{"formula": "CuPt₂O₄", "sg": "I4₁/a", "xc": "r2SCAN+U", "atomic volume [Å3/atom]": 11.4}
{"formula": "Ca₃MgSe₄", "sg": "Imm2", "xc": "LDA", "atomic volume [Å3/atom]": 28.3}
{"formula": "Cd₄HgSSe₄", "sg": "R3m", "case": "under biaxial strain of +0.8% in the (0001) plane", "xc": "SOGGA", "atomic volume [Å3/atom]": 27.6}
{"formula": "stannic selenide", "sg": "P2₁/c", "measured": "SnSe2 (P-3m1): volume = 25.64 Å³/atom (diffraction)", "xc": "r2SCAN+rVV10", "atomic volume [Å3/atom]": 33.3}
{"formula": "aluminum orthoniobate", "sg": "Cmmm", "xc": "PBEsol", "atomic volume [Å3/atom]": 10.3}
{"formula": "TaGeAs", "sg": "P3₂12", "xc": "OFR2", "atomic volume [Å3/atom]": 16.2}
{"formula": "Ca5Ag2Sb", "sg": "I4/mcm", "xc": "r2SCAN", "atomic volume [Å3/atom]": 29.8}
{"formula": "B2 RhAl", "sg": "Pm-3m", "case": "+2% biaxial strain in the (111) plane", "xc": "PET-OMat-S (machine-learned potential)", "atomic volume [Å3/atom]": 13.9}
{"formula": "HgCd2ZnTe4", "sg": "I-4", "xc": "PBEsol", "atomic volume [Å3/atom]": 32.5}
{"formula": "titanium(IV) selenide", "sg": "Pbcn", "case": "under biaxial strain of -2.4% in the (001) plane", "measured": "unstrained TiSe2 (P-3m1): volume = 21.80 Å³/atom (diffraction)", "xc": "r2SCAN", "atomic volume [Å3/atom]": 21.3}
{"formula": "Cs3KCr2Br9", "sg": "P-3m1", "xc": "r2SCAN+U+rVV10", "atomic volume [Å3/atom]": 32.9}
{"formula": "Mg3Zn2In", "sg": "P4/mmm", "xc": "OFR2", "atomic volume [Å3/atom]": 18.7}
{"formula": "In₆P₂As₃Sb", "sg": "P3m1", "xc": "MS1", "atomic volume [Å3/atom]": 28.9}
{"formula": "rhombohedral lanthanum aluminium oxide", "case": "under biaxial strain of +0.8% in the (101̄0) plane", "measured": "unstrained LaAlO3 (R-3c): volume = 10.85 Å³/atom (diffraction)", "xc": "PET-MAD-S 1.6 (machine-learned potential)", "atomic volume [Å3/atom]": 10.9}
{"formula": "ScSbS3", "sg": "P21/m", "xc": "HSE06+D3", "atomic volume [Å3/atom]": 22.0}
{"formula": "tetradymite-type Sb₂Te₂Se", "sg": "R3̄m", "measured": "volume = 30.32 Å³/atom (302 K, diffraction)", "xc": "PBE0", "atomic volume [Å3/atom]": 32.2}
{"formula": "HfZrS", "sg": "P3m1", "xc": "r2SCAN", "atomic volume [Å3/atom]": 19.8}
{"formula": "Ni₄AlPSe₄", "sg": "R3̄m", "xc": "r2SCAN+rVV10", "atomic volume [Å3/atom]": 16.4}
{"formula": "Co5AlSi2", "sg": "Pbam", "xc": "r2SCAN", "atomic volume [Å3/atom]": 10.7}
{"formula": "SrYAgF₆", "sg": "P3̄1c", "xc": "r2SCAN", "atomic volume [Å3/atom]": 17.6}
{"formula": "RbLuZnSe₃", "sg": "Cmcm", "xc": "r2SCAN+rVV10", "atomic volume [Å3/atom]": 27.1}
{"formula": "CdGe₃Br₈", "sg": "R3̄m", "xc": "r2SCAN+rVV10", "atomic volume [Å3/atom]": 29.2}
{"formula": "Fr3InS3", "sg": "C2/m", "xc": "r2SCAN+rVV10", "atomic volume [Å3/atom]": 38.2}
{"formula": "MnCo₂", "sg": "Fd3̄m", "xc": "r2SCAN+rVV10", "atomic volume [Å3/atom]": 12.1}